Simulation summary

formula	space group	case	functional	result	experiment
tetragonal potassium niobate	P4mm	-	rSCAN	calculated minimum vertical band gap 2.903 eV	-
Rb2InScS4	P-3m1	-	r²SCAN-L	calculated minimum vertical band gap 2.380 eV	-
titanite-type CaGe2O5	C2/c	-	mTASK	calculated minimum vertical band gap 4.635 eV	-
monoclinic GeO$_{2}$Sn	Pc	biaxially strained by +0.5% in the (010) plane	HSE06	calculated minimum vertical band gap 2.770 eV; median photon energy hν for optical transitions 5.598 eV	-
orthorhombic AlBNP	Pmc2$_{1}$	biaxially strained by +2% in the (001) plane	HSE12s	calculated minimum vertical band gap 1.560 eV	-
rhombohedral Nb$_{2}$Ru$_{3}$Sn$_{2}$	R3m	strained +1.5% in shear between [1$\bar{1}$00] and [11$\bar{2}$0]	mTASK	calculated minimum vertical band gap 1.049 eV	-
monoclinic Li$_{2}$S$_{3}$ScSeY	Pm	-	GW (G0W0 from r²SCAN)	calculated minimum vertical band gap 3.206 eV	-
trigonal La$_{3}$LuO$_{9}$Y$_{2}$	P3m1	biaxially strained by -0.75% in the (10$\bar{1}$0) plane	HSE12s	calculated minimum vertical band gap 5.269 eV	-
trigonal BeMgTe$_{3}$Zn (11$\bar{2}$0)	P3m1	slab thickness = 8.5 Å	PBEsol	calculated minimum vertical band gap 2.324 eV	-
monoclinic CuGa$_{2}$LiS$_{2}$Se$_{2}$	C2	biaxially strained by +1.2% in the (010) plane	HSE06	calculated minimum vertical band gap 2.493 eV; elastic strain energy 1.251 meV/atom; mean biaxial stress (tension positive) 0.783 GPa	-
zinc-blende ZnS	F-43m	-	GW (G0W0 from HSE06)	calculated minimum vertical band gap 3.817 eV	band gap = 3.54 eV (zincblende, 300 K, direct)
tetragonal Mg$_{3}$O$_{5}$Zn$_{2}$	I4/mmm	-	B3LYP	calculated minimum vertical band gap 5.313 eV	-
trigonal Ga$_{2}$In$_{4}$SSe$_{5}$	P3m1	-2.4% strain applied along the [1$\bar{1}$00] axis	B3PW91	calculated minimum vertical band gap 1.720 eV	-
Mg3Zn2Se5	C2/m	-	r2SCAN	calculated minimum vertical band gap 1.093 eV	-
trigonal RbSb$_{2}$TlZn$_{2}$ (11$\bar{2}$0)	P$\bar{3}$m1	slab thickness = 9.0 Å	MS-B86bl	calculated minimum vertical band gap 0.854 eV	-
trigonal CdPb$_{5}$Te$_{6}$	P$\bar{3}$m1	at 2 GPa	HSE06	calculated minimum vertical band gap 1.084 eV	-
Li2ScTlS2Se2	P1	-2.25% uniaxial strain along [010]	HSE06	calculated minimum vertical band gap 2.841 eV; elastic strain energy 0.783 meV/atom; stress along the uniaxial loading direction (positive for tension) -0.428 GPa	-
orthorhombic lead scandium tantalate	Pmm2	using the Pb$_{2}$FeTaO$_{6}$ cell parameters	GW (G0W0 from r²SCAN)	calculated minimum vertical band gap 3.538 eV	-
orthorhombic LaN$_{2}$OTa	Pmc2$_{1}$	-	HSE06	calculated minimum vertical band gap 2.465 eV; harmonic mean of the directional hole effective masses 1.294 m0	LaN2OTa (alloy, Imma): band gap = 2.0 eV (optical measurement)